rock-salt RbF (space group Fm-3m)
functional: RPBE
shear modulus (isotropic average): 10.9 GPa
isotropic Young's modulus: 27.5 GPa
aggregate Poisson's ratio: 0.258
c$_{11}$: 34.6 GPa
c$_{12}$: 11.1 GPa
c$_{13}$: 11.1 GPa
experiment: shear modulus = 12.74 GPa (rock salt, single crystal, 300 K, Hill average from single-crystal constants, ultrasonic pulse), Young's modulus = 33.35 GPa (NaCl structure, polycrystal, 298 K, Voigt-Reuss-Hill average of single-crystal constants, from single-crystal elastic constants), Poisson's ratio = 0.299 (rock salt, 295 K, Hill average of single-crystal constants, ultrasonic pulse), C11 = 55.25 GPa (300 K), C12 = 12.55 GPa (NaCl structure, single crystal, adiabatic, extrapolated to 0 K)

alpha-quartz-type GaAsO$_{4}$ (space group No. 152)
functional: LAK
shear modulus (isotropic average): 23.4 GPa
isotropic Young's modulus: 58.3 GPa
aggregate Poisson's ratio: 0.249
c$_{11}$: 57.3 GPa
c$_{12}$: 18.6 GPa
c$_{13}$: 27.4 GPa
experiment: C11 = 59.3 GPa (by Brillouin spectroscopy, on a single crystal), C12 = 21.1 GPa (single crystal, Brillouin spectroscopy)

rhombohedral LaAlO3 (space group R-3c)
functional: r²SCANh
shear modulus (isotropic average): 113 GPa
isotropic Young's modulus: 286 GPa
aggregate Poisson's ratio: 0.268
c$_{11}$: 363 GPa
c$_{12}$: 142 GPa
c$_{13}$: 106 GPa
experiment: C11 = 337 GPa (Brillouin scattering and ultrasound), C12 = 151 GPa (Brillouin scattering and ultrasound), C13 = 93 GPa (Brillouin scattering and ultrasound)

FeCr$_{2}$O$_{4}$ (space group No. 227)
functional: r²SCAN+U
shear modulus (isotropic average): 71.6 GPa
isotropic Young's modulus: 191 GPa
aggregate Poisson's ratio: 0.335
experiment: shear modulus = 104.9 GPa (chromite, spinel, single crystal, 298 K)

hcp Tc (space group No. 194)
functional: OFR2
shear modulus (isotropic average): 140 GPa
isotropic Young's modulus: 367 GPa
aggregate Poisson's ratio: 0.310
c$_{11}$: 518 GPa
c$_{12}$: 251 GPa
c$_{13}$: 195 GPa
experiment: shear modulus = 123 GPa (hcp, polycrystal, 298 K), Young's modulus = 322 GPa (hcp, polycrystal, 298 K), Poisson's ratio = 0.31 (hcp)

fluorite UO$_{2}$
functional: AM05
shear modulus (isotropic average): 97.5 GPa
isotropic Young's modulus: 255 GPa
aggregate Poisson's ratio: 0.306
c$_{11}$: 398 GPa
c$_{12}$: 129 GPa
c$_{13}$: 129 GPa
experiment: shear modulus = 87.5 GPa (single crystal, 298 K, Voigt-Reuss-Hill average of ultrasonic single-crystal constants), Young's modulus = 220 GPa (300 K), Poisson's ratio = 0.3 (typical ceramic), C11 = 395 GPa (single crystal, 300 K), C12 = 116 GPa (fluorite, single crystal, 298 K)

xenotime HoPO$_{4}$
functional: HSEsol
shear modulus (isotropic average): 71.8 GPa
isotropic Young's modulus: 188 GPa
aggregate Poisson's ratio: 0.310
c$_{11}$: 309 GPa
c$_{12}$: 34.4 GPa
c$_{13}$: 107 GPa
experiment: Young's modulus = 170 GPa (polycrystal, 98% dense), Poisson's ratio = 0.299 (polycrystal, 98% dense)